When rhombohedral bismuth sodium titanate (NaBiTi2O6) (R3) ((0001) in-plane biaxial strain of +2.4%) is calculated with HSEsol, the computed minimum direct band gap is 3.895 eV. As measured, unstrained Bi0.5Na0.5TiO3 (rhombohedral perovskite, R3c) has a band gap of 3.3 eV.

We ran r2SCAN+rVV10 on orthorhombic aluminium oxyfluoride (AlOF) (Pmmn) and found that its hull distance is 73 meV/atom, its cohesive energy per atom is 6.03 eV atom⁻¹ and its calculated density is 3.52 g/cc.

When tetragonal intermetallic Zr2MnZn (P4/mmm) is calculated with r²SCAN, the bare Drude plasma energy is 3.68 eV, the minimum unscreened plasma energy over polarizations is 2.33 eV, the energy of the lowest plasmon mode is 15.52 eV, the −ε_1/ε_2 at 633 nm is 0.00, the solar-weighted absorptance of an optically thick sample is 44 % and the T_vis of a 10 nm film is 27 %.

When tetragonal beryllium cadmium tin phosphide (BeCdSn2P4) (I-4) (T/K = 300) is calculated with r²SCAN, the frequency ω at which the normalized cumulative κ_L of 100 nm grains reaches 50% is 63 cm⁻¹ and the frequency ω at which the normalized cumulative κ_L of 100 nm grains reaches 90% is 117 cm⁻¹.

When orthorhombic magnesium ruthenium oxide (MgRuO4) (Pnc2) (T/K = 300) is calculated with r²SCAN, the frequency ω at which the normalized cumulative κ_L of 100 nm grains reaches 50% is 112 cm⁻¹ and the frequency ω at which the normalized cumulative κ_L of 100 nm grains reaches 90% is 259 cm⁻¹.

We ran r²SCAN on cubic intermetallic ZrAuCu4 (F-43m) ((111) in-plane biaxial strain of -0.8%) and found that its V/N is 13.7 Å^3/atom.

We ran r2SCAN+rVV10 on monoclinic C7H4CdN4O3 (P21/c) and found that its average electron effective mass is 8.50 m₀.

When the cubic CdTe (100)/cubic MgO (100) interface is calculated with r2SCAN+rVV10, the interface separation energy is 0.42 J m⁻², the minimum distance across the interface d_min is 2.38 Å and the interface dipole barrier is 1.47 eV.

We ran r²SCAN on orthorhombic magnesium scandium gallium sulfide (MgScGaS4) (Imma) and found that its first-neighbor distance r(Ga–S) is 2.28 Å, its first-neighbor distance r(Mg–S) is 2.56 Å and its first-neighbor distance r(Sc–S) is 2.56 Å.

We ran PBEsol on monoclinic Sn4GeSi9 (Cm) and found that its density of states within about 0.4 eV of the Fermi energy is 0.182 states/eV per atom.

We ran r2SCAN+rVV10 on IrNb3S8 (C2/m) and found that its real part of the dielectric function at 633 nm is 5.3 and its ε_2 at 633 nm is 7.7.

We ran PBEsol on monoclinic KTiPSe5(110) surface (C2/m) (film 13.5 angstroms in thickness) and found that its surface energy is 0.33 J m⁻².

We ran r2SCAN+rVV10 on P63/mmc V2AlC(0001) on Fm-3m AgCl(111) (remark: this method failed a lab check: work of separation) and found that its interface separation energy is 2.57 J m⁻².

When SrFeTeO6 (C2) is calculated with r2SCAN+U, the electric field gradient V_zz at Te is 6.41 ×10²¹ V/m² and the Te-site field-gradient asymmetry parameter is 0.66.

We ran r2SCAN+rVV10 on tetragonal praseodymium palladium antimonide (PrPdSb2) (P4/nmm) and found that its compression modulus is 74 GPa.

We ran r²SCAN on hexagonal gadolinium palladium phosphide (GdPdP) (P63/mmc) and found that its interband ε_2 averaged over 800–2500 nm is 7.3.